Simulation summary

r2SCAN predicts that SrAg(SO4)2 in P-1, no. 2 has a vibrational entropy (50 K) of 28 J/(mol K), a vibrational entropy (100 K) of 84 J/(mol K), a vibrational entropy (200 K) of 178 J/(mol K), a vibrational entropy (298 K) of 252 J/(mol K), a vibrational entropy (600 K) of 414 J/(mol K) and a vibrational entropy (1000 K) of 553 J/(mol K).

r2SCAN predicts that SrAg2S2 in P-3m1, no. 164 has an entropy at 298.15 K of 205.20 J/(mol K).

r2SCAN+rVV10 gives Bi3Se4 in R-3m, no. 166 a static bulk modulus of 34 GPa, a heat capacity at constant pressure at 300 K of 177.1 J/(mol K), a specific heat at 300 K of 0.188 J/(g K) and an electrons part of heat capacity of 2.1 J/(mol K).

r2SCAN+rVV10 gives Se-Sb glass (47 at.% Sb, balance Se) (remark: a learned potential made the glass) a vibrational entropy at 300 K of 5.47 k_B per atom and a zero-point energy of 21.2 meV/atom.

r2SCAN gives ordered Ga0.5Al0.5P0.5Sb0.5 in Pmm2, no. 25 a lowest optical phonon at the zone centre (negative if imaginary) of 84.79 cm⁻¹, a mean linear thermal expansion coefficient at 300 K of 5.129 10⁻⁶/K, a mean Grüneisen parameter at 300 K of 0.695, a heat capacity at constant pressure at 300 K of 44.84 J/(mol K) and an entropy at 298.15 K of 58.50 J/(mol K).

r2SCAN predicts that Rh5B4 in P6_3/mmc, no. 194 has an energy above hull of 0.0 meV/atom, a cohesive energy of 6.19 eV/atom, a states at Fermi level of 0.43 per eV per atom, an unenhanced Sommerfeld coefficient of 9.09 mJ/(mol K²) and a density of 9.57 g/cm³. As measured, it has a density of 9.6 g/cm³ (hexagonal, theoretical density).

r2SCAN predicts that BaIr3Ga2 in P6/mmm, no. 191 has an energy above hull of 47 meV/atom, a cohesive energy of 5.34 eV/atom, a states at Fermi level of 0.50 per eV per atom, an unenhanced Sommerfeld coefficient of 7.08 mJ/(mol K²), a density of 12.86 g/cm³ and a formation energy with spin-orbit coupling of -0.470 eV/atom.

PET-OMAD-S (machine-learned potential) predicts that PdAlSn in F-43m has a mean linear thermal expansion coefficient at 300 K of 13.30 10⁻⁶/K, a mean Grüneisen parameter at 300 K of 1.916, a heat capacity at constant pressure at 300 K of 72.30 J/(mol K) and an entropy at 298.15 K of 102.63 J/(mol K).

PBEsol+DMFT gives Zr8Co2N in C2/m, no. 12 (ε_[010] = -2.4%, uniaxial) an electronic heat capacity coefficient γ of 26.63 mJ/(mol K²).

r2SCAN gives TiTaAl in P6_3/mmc, no. 194 an energy above hull of 0.0 meV/atom, a cohesive energy of 5.76 eV/atom, a states at Fermi level of 0.32 per eV per atom, an unenhanced Sommerfeld coefficient of 2.25 mJ/(mol K²), a density of 8.56 g/cm³ and a formation energy with spin-orbit coupling of -0.347 eV/atom.

PET-OMAD-S (machine-learned potential) gives rock-salt LiBr in Fm-3m, no. 225 a mean linear thermal expansion coefficient at 300 K of 38.66 10⁻⁶/K, a mean Grüneisen parameter at 300 K of 1.747, a heat capacity at constant pressure at 300 K of 49.98 J/(mol K) and an entropy at 298.15 K of 72.44 J/(mol K). In the lab, LiBr (Fm-3m) shows a linear thermal expansion coefficient of 50 10⁻⁶/K (NaCl type), a Grüneisen parameter of 1.7 (298 K, thermal expansion), a heat capacity of 11.69 cal/(mol K) (298 K) and a standard entropy of 74.1 J/(mol K) (cubic, 298 K).

r2SCAN predicts that Ba2ZnTeO6 in Fm-3m has a volume at 300 K of 13.73 Å³/atom, a density at 300 K of 6.82 g/cm³, a static bulk modulus of 132 GPa, a bulk modulus at 0 K of 128 GPa, a bulk modulus at 300 K of 124 GPa and a heat capacity at constant pressure at 300 K of 210 J/(mol K). In experiments on Ba2ZnTeO6 (12-layer polytype, R-3m), the bulk modulus is 108 GPa (powder, synchrotron X-ray diffraction in a diamond anvil cell with neon).

r2SCAN predicts that In(SeO3)(OH) in P-1, no. 2 has a vibrational entropy (50 K) of 14.0 J/(mol K), a vibrational entropy (100 K) of 42.7 J/(mol K), a vibrational entropy (200 K) of 97.3 J/(mol K), a vibrational entropy (298 K) of 142.1 J/(mol K), a vibrational entropy (600 K) of 238.7 J/(mol K) and a vibrational entropy (1000 K) of 319.2 J/(mol K).

PBEsol+DMFT gives BaCaTaNbO6 in F-43m an electronic heat capacity coefficient γ of 8.31 mJ/(mol K²).

r2SCAN gives La5NiGa2 in Pbam, no. 55 an energy above hull of 25 meV/atom, a cohesive energy of 4.17 eV/atom, a states at Fermi level of 0.94 per eV per atom, an unenhanced Sommerfeld coefficient of 17.68 mJ/(mol K²) and a density of 6.38 g/cm³.

PBEsol+DMFT predicts that the MgCoAs(010) surface in Pnma, no. 62 (9.8 Å slab) has an electronic heat capacity coefficient γ of 9.561 mJ/(mol K²).

PBEsol+DMFT predicts that Co3Ni3Ru2 in Pmmm, no. 47 has an electronic heat capacity coefficient γ of 44.152 mJ/(mol K²).

r2SCAN+rVV10 predicts that ZnSnBiSb in R3m has an energy above hull of 84 meV/atom, a cohesive energy of 2.58 eV/atom, a states at Fermi level of 0.15 per eV per atom, an unenhanced Sommerfeld coefficient of 1.40 mJ/(mol K²), a density of 6.58 g/cm³ and a formation energy with spin-orbit coupling of 0.047 eV/atom.

r2SCAN+rVV10 predicts that V2O5 in Pnma has a vibrational entropy (50 K) of 19.6 J/(mol K), a vibrational entropy (100 K) of 50.4 J/(mol K), a vibrational entropy (200 K) of 105.7 J/(mol K), a vibrational entropy (298 K) of 150.5 J/(mol K), a vibrational entropy (600 K) of 249.2 J/(mol K) and a vibrational entropy (1000 K) of 331.8 J/(mol K). As measured, V2O5 (orthorhombic, Pmmn) has a standard entropy of 31.2 cal/(mol K) (298 K).

r2SCAN+rVV10 gives In2(C2O4)(SeO3)2·4H2O in P-1, no. 2 an isochoric heat capacity (50 K) of 81 J/(mol K), an isochoric heat capacity (100 K) of 190 J/(mol K), an isochoric heat capacity (200 K) of 325 J/(mol K), an isochoric heat capacity (298 K) of 409 J/(mol K), an isochoric heat capacity (600 K) of 532 J/(mol K) and an isochoric heat capacity (1000 K) of 599 J/(mol K).

r2SCAN gives BaNi5P3 in Cmcm an energy above hull of 43 meV/atom, a cohesive energy of 4.66 eV/atom, a states at Fermi level of 0.55 per eV per atom, an unenhanced Sommerfeld coefficient of 11.61 mJ/(mol K²) and a density of 6.91 g/cm³.

PBEsol+DMFT at 600 K with a fixed double counting predicts that Gd2Ni2Al in Immm, no. 71 has a magnetic ions' share of the states at the poorer edge of the gap by DMFT, taken as 0 if there is no gap or a wide band sets it of 0.00 % and an electronic heat capacity coefficient by DMFT of 8.70 mJ/(mol K²).

r2SCAN predicts that CaPdPb in P-62m, no. 189 has an energy above hull of 6 meV/atom, a cohesive energy of 3.69 eV/atom, a states at Fermi level of 0.48 per eV per atom, an unenhanced Sommerfeld coefficient of 3.39 mJ/(mol K²), a density of 8.43 g/cm³ and a formation energy with spin-orbit coupling of -0.694 eV/atom.

PBEsol+DMFT gives Co2NiSi3P6 in C2 an electronic heat capacity coefficient γ of 17.92 mJ/(mol K²).

r2SCAN predicts that TiV2W in F-43m, no. 216 has an energy above hull of 56 meV/atom, a cohesive energy of 5.49 eV/atom, a states at Fermi level of 0.93 per eV per atom, an unenhanced Sommerfeld coefficient of 8.76 mJ/(mol K²), a density of 9.25 g/cm³ and a formation energy with spin-orbit coupling of 0.018 eV/atom.

r2SCAN gives SrAg2In2 in I4/mmm, no. 139 an energy above hull of 51 meV/atom, a cohesive energy of 2.79 eV/atom, a states at Fermi level of 0.46 per eV per atom, an unenhanced Sommerfeld coefficient of 5.40 mJ/(mol K²) and a density of 6.96 g/cm³.

r2SCAN gives Rh3P2 in P-4m2, no. 115 an energy above hull of 67 meV/atom, a cohesive energy of 5.38 eV/atom, a states at Fermi level of 0.44 per eV per atom, an unenhanced Sommerfeld coefficient of 5.20 mJ/(mol K²) and a density of 8.87 g/cm³.

PBEsol+DMFT gives NbCoNiAl in F-43m an electronic heat capacity coefficient γ of 17.268 mJ/(mol K²).

r2SCAN gives SrLaPt2Ge4 in Amm2, no. 38 an energy above hull of 4 meV/atom, a cohesive energy of 4.97 eV/atom, a states at Fermi level of 0.38 per eV per atom, an unenhanced Sommerfeld coefficient of 7.12 mJ/(mol K²), a density of 8.78 g/cm³ and a formation energy with spin-orbit coupling of -0.890 eV/atom.

r2SCAN predicts that LaAuGe in P-6m2 has an energy above hull of 29 meV/atom, a cohesive energy of 4.69 eV/atom, a states at Fermi level of 0.61 per eV per atom, an unenhanced Sommerfeld coefficient of 4.32 mJ/(mol K²), a density of 9.37 g/cm³ and a formation energy with spin-orbit coupling of -0.973 eV/atom.

PET-OMAD-S (machine-learned potential) gives TaSiGe in P4/nmm, no. 129 a lowest optical phonon at the zone centre (negative if imaginary) of 101.3 cm⁻¹, a mean linear thermal expansion coefficient at 300 K of 8.181 10⁻⁶/K, a mean Grüneisen parameter at 300 K of 1.655, a heat capacity at constant pressure at 300 K of 68.31 J/(mol K) and an entropy at 298.15 K of 84.99 J/(mol K).

r2SCAN predicts that ScRh2Ga in P4/mmm, no. 123 has an energy above hull of 24 meV/atom, a cohesive energy of 5.45 eV/atom, a states at Fermi level of 0.14 per eV per atom, an unenhanced Sommerfeld coefficient of 1.32 mJ/(mol K²) and a density of 9.00 g/cm³.